Simulation summary

Formula	Symmetry	System	expt.	Method	Remark	Result
zirconium oxide (Zr<sub>3</sub>O)	P6<sub>3</sub>22	-	-	r²SCAN	-	wavelength at the reflectance minimum 690 nm; reflectivity at the dip wavelength 51 %
C<sub>10</sub>H<sub>10</sub>BrF<sub>6</sub>N<sub>2</sub>P	P2<sub>1</sub>/c	-	-	r²SCAN+rVV10	-	V<sub>zz</sub>(Br) 125 ×10²¹ V/m²; EFG asymmetry parameter η at the Br site 0.02; absolute value of eQV_zz/h at the bromine nucleus 935 MHz; frequency of the uppermost Br NQR line 468 MHz
CaCuS<sub>2</sub>SeY	Cmcm	-	-	r²SCAN	-	mean atomic volume 21.9 Å^3/atom
cesium zinc protactinium oxide (Cs<sub>3</sub>Zn<sub>2</sub>PaO<sub>6</sub>)	P-3m1	-	-	r²SCAN + SOC	-	spin splitting of the valence band 0.00 meV; VB spin-splitting coefficient α 0.00 eV Å; spin splitting Δ<sub>CB</sub> 0.00 meV; spin-splitting coefficient α<sub>CB</sub> 0.00 eV Å
thallium europium tungsten oxide (TlEuW<sub>2</sub>O<sub>8</sub>)	C2/c	-	-	r²SCAN shifted to the HSE06 gap	-	calculated excess of the optical onset over the energy gap 0.10 eV; direct absorption onset at α = 10 μm⁻¹ 2.94 eV; α at 589 nm (direct transitions only) 0.00 per μm; ideal solar cell efficiency for a 0.5 μm thick absorber with direct absorption only 7.5 %
Th2Re2Si2C	C2/m	holes	-	HSE06 + SOC	-	maximum power factor divided by relaxation time at 300 K 4.9 ×10¹⁰ W/(m K² s); maximum power factor divided by relaxation time at 600 K 8.4 ×10¹⁰ W/(m K² s); maximum power factor divided by relaxation time at 900 K 8.3 ×10¹⁰ W/(m K² s)
tetragonal IrO<sub>2</sub>(100)/tetragonal GeO<sub>2</sub>(110) interface, coincidence cell 3	-	-	-	r²SCAN+rVV10 with HSE06 band edges	this method failed a lab check: a barrier's change between two metals on one substrate	Schottky barrier height for electrons 0.207 eV; Schottky barrier height for holes 3.54 eV
intermetallic Sr<sub>3</sub>Sn<sub>4</sub>Bi	I4/mcm	-	-	r²SCAN	-	number of electrons in occupied 5s states per Sn atom 1.6; centre of gravity of the occupied Sn 5s states with respect to the Fermi energy -6.89 eV; number of electrons in occupied 5p states per Sn atom 3.0; number of electrons in occupied 6s states per Bi atom 1.8; centre of gravity of the occupied Bi 6s states with respect to the Fermi energy -10.02 eV; number of electrons in occupied 6p states per Bi atom 4.5
cadmium zinc telluride (CdZn<sub>6</sub>Te<sub>7</sub>)	R3m	-	-	r²SCAN	-	formation energy -0.56 eV atom⁻¹
N<sub>2</sub>Na<sub>2</sub>Si	C2/m	with the lattice vectors of Na<sub>2</sub>CN<sub>2</sub>	-	sX-LDA	-	calculated smallest direct gap 2.370 eV
indium gallium arsenide (In<sub>2</sub>GaAs<sub>3</sub>)	I4/mmm	-	-	GGA-PBEsol	-	DOS within ~0.2 eV of E<sub>F</sub> 0.528 states/eV per atom
C16H11BrO	P21/c	at 1.5 GPa	-	HSE06+D3	-	a-axis lattice constant 8.862 Å; lattice parameter b 7.863 Å; c-axis lattice parameter 17.05 Å; density 1.791 g/cm³; mean nearest-neighbour distance 1.175 Å; minimum first-shell coordination distance d<sub>min</sub> of Br 1.919 Å
Hf<sub>3</sub>N<sub>2</sub>O<sub>3</sub>	Cm	C at the N position, Wyckoff site 2a, (x, y, z) = (0.62, 0, 0.69), atomic chemical potentials minimizing the defect formation energy	-	r²SCAN with HSE06 band edges	further charges may be stable	formation energy with the Fermi level at midgap 2.23 eV
magnesium gallium tin arsenide (MgGa<sub>2</sub>SnAs<sub>4</sub>)	I-42m	Si at the Ga position, at the defect's most favorable μ limit	-	r²SCAN+rVV10 with HSE06 band edges	-	defect formation energy at the valence band maximum (q = +1) -0.39 eV; defect formation energy at the valence band maximum (q = 0) 0.77 eV
Han blue	P4/ncc	-	-	r²SCAN	-	μ<sub>0M</sub> 0.052 T
Ge8Te7Se	R3m	-	-	HSE06 + SOC	-	thermopower S (undoped, a direction, 300 K) 529 uV/K; thermopower S (undoped, a direction, 600 K) 337 uV/K; thermopower S (undoped, a direction, 900 K) 229 uV/K; thermopower S (undoped, c direction, 300 K) -379 uV/K; thermopower S (undoped, c direction, 600 K) -170 uV/K; thermopower S (undoped, c direction, 900 K) -103 uV/K
MgRh5P	P4/mmm	-	-	MS-B86bl	-	calculated E<sub>gap</sub> 0.00 eV
PPtTe	Pbcn	-	-	HSE06	-	calculated E<sub>gap</sub> 1.78 eV
manganese phosphorus triselenide	R-3	geometry from r2SCAN plus rVV10 nonlocal correlation	band gap = 2.29 eV (295 K, optical transmission)	CAM-B3LYP	-	calculated lowest direct bandgap 5.26 eV
amorphous Si3N4	-	C on N's site, mean over sites	-	HSE06	this method failed its lab check in oxides; a learned potential made the glass	(+2/+1) CTL below the CBM 4.16 eV
Ga4SiO8	C2/m	Sn on Ga's site, site 4i at 0.24 0 0.64	-	HSE06	further charges may be stable	(+1/0) CTL above the VBM 4.55 eV; (+1/0) CTL below the CBM 0.04 eV
silver manganese fluoride (Ag<sub>3</sub>MnF<sub>8</sub>)	R-3	-	-	r²SCAN+U	-	elastic stiffness C11 110 GPa; elastic stiffness C12 76.8 GPa; elastic stiffness C13 38.9 GPa; elastic stiffness C33 84.3 GPa; elastic stiffness C44 6.6 GPa; elastic stiffness C14 3.1 GPa
C<sub>10</sub>H<sub>13</sub>Br<sub>2</sub>N	Fdd2	-	-	r²SCAN+rVV10	-	number of electrons in occupied 4p states per Br atom 5.1; centre of gravity of the occupied Br 4p states with respect to the top of the valence band -2.84 eV
nickel platinum antimonide (Ni<sub>2</sub>PtSb<sub>6</sub>)	P-31m	-	-	r²SCAN	-	shear modulus 66.0 GPa; Young modulus 163 GPa; Poisson's ratio 0.23; density 8.73 g/cm³; hydrostatic bulk modulus 100 GPa; universal anisotropic index 0.35
NiCu2Zn	Fm-3m	-	-	mBEEF	-	DOS within ~0.2 eV of E<sub>F</sub> 0.417 states/eV per atom; mean Fermi velocity ⟨v<sub>F</sub>⟩ 7.646 10⁵ m/s
monazite-type bismuth phosphate	P2<sub>1</sub>/c	-	formation enthalpy = -1173 kJ/mol (monoclinic)	r²SCAN	-	formation energy -2.09 eV atom⁻¹
barium zirconium telluride (BaZr<sub>4</sub>Te<sub>8</sub>)	R-3m	-	-	HSE06	-	calculated band gap including spin-orbit coupling 0.00 eV
CdCl<sub>6</sub>GeRb<sub>2</sub>	Fm-3m	-	-	r²SCAN+rVV10	-	average Bader volume of Rb 29.9 Å³; average Bader volume of Cd 15.3 Å³; average Bader volume of Ge 15.1 Å³; average Bader volume of Cl 31.7 Å³
lanthanum copper silver silicide (LaCuAgSi<sub>2</sub>)	I-4m2	-	-	r²SCAN	-	unscreened Drude plasma energy 4.63 eV; lowest plasmon energy ħω_pl 14.25 eV; onset of interband transitions 0.35 eV; solar absorptance of an opaque sample 48 %; VLT (10 nm film) 27 %; hyperbolic bandwidth 0.00 eV
Hf3CN	R3m	-	-	HISS	-	calculated E<sub>gap</sub> 0.00 eV
Pr5B2C5	P4/ncc	-	-	r²SCAN	-	incompressibility 97 GPa
AgS<sub>4</sub>SbSn	Imma	-	-	HSE06 + SOC	-	intrinsic electrical conductivity divided by the relaxation time at 300 K 0.00079 ×10¹⁸ per Ω m s; intrinsic electrical conductivity divided by the relaxation time at 600 K 0.13 ×10¹⁸ per Ω m s; intrinsic electrical conductivity divided by the relaxation time at 900 K 0.91 ×10¹⁸ per Ω m s